According to DFT (r2SCAN), Zn2Sn3O8 (C2/m, no. 12) (at T = 600 K) has a phononic part of the thermal conductivity for heat flow along the crystallographic a axis of 5.5 W/m-K, a lattice thermal conductivity κ_l in the b direction of 9.7 W/m-K and a κ_L along c of 11 W/m-K. At the r2SCAN with HSE06 band edges level, a nitrogen-site vacancy in wurtzite-derived ZnSiN2 (Wyckoff position 4a (0.11, 0.15, 0.41)) (remark: further charges may be stable) shows a FWHM at 300 K of the luminescence from hole capture by a centre of charge 0 of 0.61 eV. According to DFT (r2SCAN), Ag2Ga2SeS3 (C2, no. 5) has a vibrational free energy F_vib at T = 50 K of 32 meV atom⁻¹, a vibrational free energy F_vib at T = 100 K of 27 meV atom⁻¹, a vibrational free energy F_vib at T = 200 K of 5 meV atom⁻¹, a vibrational free energy F_vib at T = 298 K of -28 meV atom⁻¹, a vibrational free energy F_vib at T = 600 K of -169 meV atom⁻¹ and a vibrational free energy F_vib at T = 1000 K of -416 meV atom⁻¹. At the DFT (r2SCAN) level, Ca2Rh5ZnP2 (P4/mbm, no. 127) shows a Ca 3d partial density of states at the Fermi level per eV per Ca atom of 0.10, a Rh 4d partial density of states at the Fermi level per eV per Rh atom of 0.29, a Zn 3d partial density of states at the Fermi level per eV per Zn atom of 0.010 and a P 3p partial density of states at the Fermi level per eV per P atom of 0.14. According to DFT (r2SCAN), C11b Cr2Al (I4/mmm, no. 139) (under biaxial strain of -1.6% in the (110) plane) has a V/N of 12.1 Å³ per atom. According to DFT (r2SCAN), HfPdCu4 (F-43m, no. 216) has a DOS at E_F of 0.37 per eV per atom. According to DFT (r2SCAN), amorphous SiO2/largely crystalline HfO2 with an oxide layer of 50% Tl and 50% Y (remark: a learned potential made the glass) has a V_t shift of -0.823 V, a thickness added by the inserted layer of 2.620 Å and a per-cation energy referenced to the corresponding crystalline oxide of -0.348 eV. At the DFT (r2SCAN) level, Pd7Al2Si2 (Imm2, no. 44) shows a ρλ along the worst axis of 30.1 ×10⁻¹⁶ Ω m². At the DFT (r2SCAN) level, LiF (at T = 300 K) shows a lattice thermal conductivity κ_L of 15 W/m-K, a κ_lat without phonon-isotope scattering of 15 W/m-K, a lattice thermal conductivity at a crystallite size of 100 nm of 12 W/m-K, a phononic thermal diffusivity of 3.6 mm²/s, a C_V of 4.18 MJ/(m³ K) and an anharmonic phonon linewidth as a percentage of phonon frequency (weighted by heat capacity) of 4.6. In experiments on it, the thermal conductivity is 14.2 W/(m K) (295 K, experimental value quoted from Sirdeshmukh's Alkali Halides handbook). At the r2SCAN+rVV10 shifted to the HSE06 gap level, C15H9NO3 (P21, no. 4) shows a calculated E_onset − E_g of 0.04 eV, a photon energy at which the direct absorption coefficient reaches 10 μm⁻¹ of 2.85 eV, an absorption coefficient at 589 nm from direct transitions of 0.00 per μm and an ideal solar cell efficiency η (thickness L = 0.5 μm, direct absorption) of 8.4 %. At the DFT (r2SCAN) level, Ta3AlC2 MAX phase shows a ρ_calc of 12.45 g cm⁻³, an energy relative to competing phases of -15 meV atom⁻¹, a cohesive energy (E_coh) of 7.77 eV per atom and a density of states at the Fermi energy of 0.07 per eV per atom. Measurements on it find a density of 12.2 g/cm³ (theoretical density from lattice parameters). At the DFT-LDA level, Zr2SbP (P63/mmc) (remark: doubtful: it includes the strain energy of another functional's geometry) shows an E_f of -1.25 eV per atom. At the SCAN level, BaPbTe2 (P4/mmm, no. 123) (remark: doubtful) shows a hole eff. mass (directional harmonic avg.) of 0.215 m0. At the r2SCAN+rVV10 level, Ba3Sb2O (Pbam, no. 55) shows a 44 component of the elastic stiffness tensor in Voigt notation of 24.0 GPa, a 55 component of the elastic stiffness tensor in Voigt notation of 26.8 GPa and a 66 component of the elastic stiffness tensor in Voigt notation of 20.0 GPa. According to DFT (PBEsol), Hf3VN (Pm-3m, no. 221) has a DOS near E_F (about ±0.2 eV) of 0.759 states/eV per atom, a G_Hill of 103.1 GPa, an isotropic Young's modulus in the Voigt–Reuss–Hill (VRH) scheme of 259.1 GPa, an elastic stiffness c11 of 311.6 GPa, an elastic stiffness c12 of 109.8 GPa and an elastic stiffness c44 of 104.6 GPa. According to r2SCAN+rVV10 with HSE06 band edges, Mo0.25W0.75Te2 on HfSe2 (remark: unreliable, as it has next to no gap) has a conduction band offset (Mo0.25W0.75Te2 relative to HfSe2) of 1.056 eV. At the DFT (r2SCAN) level, KEu2TaO6 (C2/m) shows an unsigned quadrupole coupling constant (QCC) of Ta of 1676 MHz and a maximum tantalum nuclear quadrupole resonance (NQR) frequency of 359 MHz. At the mBEEF level, ordered In0.5Ga0.5N (Cmmm, no. 65) (remark: doubtful: it includes the strain energy of another functional's geometry) shows an E_f of 1.26 eV per atom. At the DFT (r2SCAN) level, Sc2HfZr4Ti (P4/mmm, no. 123) shows a DOS at E_F of 1.33 per eV per atom. At the DFT (r2SCAN) level, PdAlF6 (P-1, no. 2) shows a highest spin moment in any atom-centred sphere of 0.65 Bohr magnetons. At the r2SCAN+U shifted to the HSE06 gap level, NiCoO3 (P-1) shows a calculated E_onset − E_g of 0.14 eV, a photon energy at which the direct absorption coefficient reaches 10 μm⁻¹ of 2.13 eV, an absorption coefficient at 589 nm from direct transitions of 6.6 per μm and an ideal solar cell efficiency η (thickness L = 0.5 μm, direct absorption) of 19.3 %. According to hybrid DFT (HSE06), Mg2SO (Cmmm, no. 65) (sheared by +5.4% between the [010] and [100] axes) has a calculated direct gap E_g,dir of 3.315 eV. At the r2SCAN+rVV10 level, BaSe3 (Pc, no. 7) (at T = 300 K) shows a lattice thermal conductivity κ_L of 0.50 W/m-K, a κ_lat without phonon-isotope scattering of 0.51 W/m-K, a lattice thermal conductivity at a crystallite size of 100 nm of 0.45 W/m-K, a phononic thermal diffusivity of 0.40 mm²/s, a C_V of 1.27 MJ/(m³ K) and an anharmonic phonon linewidth as a percentage of phonon frequency (weighted by heat capacity) of 5.9. In experiments on BaSe3 (P-421m), the thermal conductivity is 1.07 W/(m K) (polycrystal, 295 K, total thermal conductivity of a semiconductor). At the DFT (r2SCAN) level, K3Ca2TaO6 (131) (C2/m, no. 12) shows a surface energy per unit area of 0.60 J m-2. According to DFT (r2SCAN), Ca2Ni2Sn (C2/c) has an ε″ (interband, 0.5 eV) of 55, an ε″ (interband, 0.75 eV) of 31, an ε″ (interband, 1 eV) of 29, an ε″ (interband, 1.25 eV) of 26, an ε″ (interband, 1.5 eV) of 20 and an ε″ (interband, 2 eV) of 15. At the r2SCAN+rVV10 level, KH3Se2O6 (Pbcn, no. 60) shows a mean Bader effective charge Q_B of K of 0.88 e, a mean Bader effective charge Q_B of H of 0.65 e, a mean Bader effective charge Q_B of Se of 2.09 e and a mean Bader effective charge Q_B of O of -1.17 e. At the PET-OMat-S (machine-learned potential) level, CdI2-type PdTe2 (-1.5% axial strain in the [0001] direction) shows a strain-induced change in total energy of 0.994 meV atom⁻¹ and a uniaxial normal stress (compression negative) of -0.962 GPa. According to DFT (r2SCAN), ZrSb2 (Pnma) has a net magnetization of 0.00 μB/atom. According to hybrid DFT (HSE06), CaTiO3 (I4/m) has a calculated direct gap E_g,dir of 5.307 eV. Experiment gives CaTiO3 (orthorhombic perovskite, Pnma) a smallest direct gap of 3.5 eV (Gamma-Gamma, approximate). At the r2SCAN+rVV10 level, CuSc2AlO5 (P3m1) shows a ρ_calc of 4.216 g cm⁻³, a mean nearest-neighbour (NN) spacing of 1.998 Å, a lattice constant a of 3.105 Å, a c-axis lattice parameter of 12.29 Å and an average Sc-site bond length (3 nearest neighbors) of 1.968 Å. At the r2SCAN with spin–orbit coupling level, Bi2TeS2 (R3m, no. 160) (remark: The undoped crystal's own electrons and holes change the coefficient by 10 μV/K or more up to 10¹⁸ per cm³ at 300 K, up to 10¹⁹ at 600 K and up to 10²⁰ at 900 K, and the second set's often at heavier doping and lower temperature too. Those values, of which some even have their sign reversed, hang on the gap, and on giving electrons and holes the same relaxation time. r2SCAN usually makes a gap too narrow. HSE06 gives these bands a gap of 0.31 eV) shows an equilibrium electron-hole pair density of the undoped crystal at 300 K of 1.2e+17 cm^-3, an equilibrium electron-hole pair density of the undoped crystal at 600 K of 3.4e+18 cm^-3 and an equilibrium electron-hole pair density of the undoped crystal at 900 K of 1.5e+19 cm^-3. At the PBEsol with spin–orbit coupling level, Ca4PtGa3 (Pmm2) shows an electron-phonon coupling strength of 0.40, a relative contribution of the three lowest phonon branches to λ of 34 %, a superconducting critical temperature T_c of 0.18 K, an anisotropic superconducting transition temperature of 0.46 K, a critical temperature T_c estimated with McMillan's equation of 0.22 K and an Allen-Dynes superconducting critical temperature of 0.23 K.